merenskyite (PdTe2): theory against experiment

Debye temperature. In the lab it is 202 K (trigonal CdI2 type, single crystal, calorimetric, thermal relaxation calorimetry), 207 K (CdI2-type 1T, single crystal, calorimetric, specific heat) and 212 K (layered transition metal dichalcogenide, single crystal, calorimetric, relaxation calorimetry). Calculations give 202.6 K with HSE06+D3(BJ), 225.1 K with PBE+D3(BJ), 191.5 K with optB88-vdW, 221.9 K with DFT (PBEsol), 207 K with r2SCAN+rVV10, 211.8 K with PET-OMAD-S (machine-learned potential), 213.9 K with r2SCAN+D3(BJ) and 189.7 K with rVV10.

Entropy at 300 K. Measurements give 30.25 cal/(mol K) (standard entropy, 298 K) and 126.6 J/(mol K) (standard entropy, merenskyite, 298.15 K). Calculations give 124.9 J/(K mol PdTe2) with DFT (PBEsol) and 125.4 J/(K mol PdTe2) with PET-OMAD-S (machine-learned potential).

Lattice constant c. Measurements give 5.132 Å (merenskyite) and 5.126 Å (Cd(OH)2 type, 293 K, X-ray powder diffraction). Calculations give 5.205 Å with DFT (PBE), 5.257 Å with r2SCANh, 5.037 Å with DFT-LDA, 4.969 Å with revPBE+D3, 4.916 Å with HSE06+D3, 5.161 Å with r2SCAN+rVV10, 5.212 Å with PBE0, 5.239 Å with DFT (r2SCAN), 5.277 Å with revPBE, 5.265 Å with r2SCAN0, 5.114 Å with hybrid DFT (HSE06), 5.022 Å with HSEsol, 5.074 Å with DFT (PBEsol) and 5.148 Å with optB86b-vdW.

Melting point. Measurements give 740 °C, or 1013 K (CdI2 type). Calculations give 909.8 K with DFT (r2SCAN).

Plasma energy. Experiment gives 4.5 eV (roughly, in the basal plane, at a low temperature, from the optical conductivity's spectral weight, on a single crystal). Calculations give 5.559 eV with rev-vdW-DF2, 5.907 eV with DFT-LDA, 4.96 eV with the bands' velocities (r2SCAN, with PBEsol's spin-orbit correction), 5.3 eV with PBEsol + SOC, 5.54 eV with r2SCAN+rVV10, from the Fermi surface, 5.345 eV with DFT (PBE), 5.64 eV with r2SCAN+rVV10, from the optical spectrum, 5.705 eV with vdW-DF-cx, 5.76 eV with DFT (PBEsol), 5.6 eV with r2SCAN, from the Fermi surface, 5.64 eV with r2SCAN, from the optical spectrum, 5.804 eV with WC, 5.331 eV with DFT (r2SCAN) and 5.54 eV with r2SCAN+rVV10.

Volume. Experiment gives 23.90 Å³/atom (113 K, diffraction). Calculations give 29.87 Å³/atom with vdW-DF2, 23.45 Å³/atom with DFT-LDA, 26.16 Å³/atom with rVV10, 24.31 Å³/atom with r2SCAN+D3, 23.06 Å³/atom with sX-LDA, 25.3 Å³/atom with DFT (PBE), 25.64 Å³/atom with SevenNet-0 (machine-learned potential), 25.06 Å³/atom with DFT (r2SCAN), 24.72 Å³/atom with rev-vdW-DF2, 24.68 Å³/atom with PBE0, 24.45 Å³/atom with r2SCAN+D3(BJ)+SOC, 23.74 Å³/atom with MS2, 23.9 Å³/atom with DFT (PBEsol) and 25.12 Å³/atom with PW91.

Thermal expansion at 300 K. Experiment gives 30 10⁻⁶/K (Cd(OH)2 (C6) type, along c, 293 to 557 K, high-temperature X-ray diffraction) and 12 10⁻⁶/K (Cd(OH)2 (C6) type, along a, 293 to 847 K, high-temperature X-ray diffraction). Calculations give 13.16 10⁻⁶/K with PET-OMAD-S (machine-learned potential), 12.14 10⁻⁶/K with DFT (PBEsol) and 12.8 10⁻⁶/K with r2SCAN+rVV10.

Lattice constant a. In the lab it is 4.037 Å (merenskyite), 4.03 Å (CdI2 type (C6)) and 4.036 Å (CdI2 type). Calculations give 4.047 Å with r2SCAN+D3, 4.068 Å with DFT (r2SCAN), 4.065 Å with hybrid DFT (HSE06), 4.098 Å with DFT (PBE), 4.001 Å with HSE06+D3, 4.05 Å with PBE0, 4.039 Å with DFT (PBEsol), 4.07 Å with vdW-DF3-opt2, 4.01 Å with DFT-LDA, 4.138 Å with BEEF-vdW, 4.071 Å with rev-vdW-DF2, 4.036 Å with r2SCAN0, 4.103 Å with B3LYP and 4.056 Å with r2SCAN+D4.

Heat capacity at 300 K. In the lab it is 76.74 J/(mol K) (heat capacity, 300.74 K), 18.31 cal/(mol K) (heat capacity, 298 K) and 76.6 J/(mol K) (heat capacity, merenskyite, 298.15 K). Calculations give 74.7 J/(K mol PdTe2) with r2SCAN+rVV10, 74.73 J/(K mol PdTe2) with DFT (PBEsol) and 74.16 J/(K mol PdTe2) with PET-OMAD-S (machine-learned potential).

Formation energy. Experiment gives -75.75 kJ/mol, or -0.2617 eV/atom (formation enthalpy, 298.15 K, solution calorimetry). Calculations give -0.391 eV/atom with hybrid DFT (HSE06), -0.231 eV/atom with LAK, -0.279 eV/atom with RPBE, -0.331 eV/atom with optB86b-vdW, -0.328 eV/atom with DFT (PBE), -0.363 eV/atom with OFR2, -0.37 eV/atom with PBE0, -0.368 eV/atom with DFT (PBEsol), -0.351 eV/atom with PET-MAD-S 1.6 (machine-learned potential), -0.35 eV/atom with the RPA on formation and cohesion (on PBEsol's orbitals), -0.378 eV/atom with DFT-LDA, -0.334 eV/atom with DFT (r2SCAN), -0.317 eV/atom with revTPSS and -0.361 eV/atom with AM05.